crystal	symmetry	system	functional	result	measured
Rb2TaF2Br4	C2/m	-	r²SCAN	unit-cell edge length a 9.549 angstrom; b-axis lattice constant 10.59 angstrom; length of lattice vector c 7.019 angstrom; theoretical density 4.359 g/cm^3; mean distance to the closest neighbouring atom 2.492 angstrom; lattice parameter β (conventional cell) 130.4 degrees	-
trirutile ZnSb2O6	-	-	BEEF-vdW	unit-cell edge length a 4.768 angstrom; length of lattice vector c 9.455 angstrom	a = 4.66, c = 9.24 Å (tetragonal)
SiSe2	P21/c	Sn substituting for Si (site 2 of 2), 1 in 8	HSE06+D3	unit-cell edge length a 6.577 angstrom; b-axis lattice constant 17.21 angstrom; length of lattice vector c 6.341 angstrom; ⟨dNN⟩ (dopant site, 4-fold coordination) 2.532 angstrom; per-atom volume change ΔV/V0 2.934 %	-
Zn7CuO8	P4/mmm	-	r²SCAN	unit-cell edge length a 4.274 angstrom; length of lattice vector c 8.466 angstrom; theoretical density 6.971 g/cm^3; mean distance to the closest neighbouring atom 2.109 angstrom; shortest center-to-vertex distance in the Cu coordination polyhedron 2.092 angstrom; maximum first-shell bond length around copper 2.137 angstrom	-
C10HgMn2O10	P-1	-	r2SCAN+rVV10	unit-cell edge length a 6.093 angstrom; b-axis lattice constant 6.116 angstrom; length of lattice vector c 9.247 angstrom; theoretical density 2.893 g/cm^3; mean distance to the closest neighbouring atom 1.267 angstrom	a = 6.325 Å (single crystal, single-crystal X-ray diffraction, on the paper's own axes)
double perovskite Ca3WO6	-	-	LAK	unit-cell edge length a 5.558 angstrom; b-axis lattice constant 5.835 angstrom; length of lattice vector c 9.746 angstrom; β 124.48 degrees	a = 5.546, b = 5.809 Å (powder X-ray diffraction, on the paper's own axes)
Sc6WO12	R-3	biaxially strained by +2.4% in the (0001) plane	HSE06	unit-cell edge length a 9.479 angstrom; length of lattice vector c 8.596 angstrom; theoretical density 4.808 g/cm^3; mean distance to the closest neighbouring atom 2.020 angstrom; shortest center-to-vertex distance in the O coordination polyhedron 1.924 angstrom; maximum first-shell bond length around oxygen 2.266 angstrom	unstrained Sc6WO12 (R-3): a = 9.326, c = 8.826 Å (diffraction)
SrMg2AuGa	I4mm	-	r²SCAN	unit-cell edge length a 4.498 angstrom; length of lattice vector c 11.81 angstrom; theoretical density 5.600 g/cm^3; mean distance to the closest neighbouring atom 2.827 angstrom; minimum nearest-neighbour distance 2.585 angstrom	-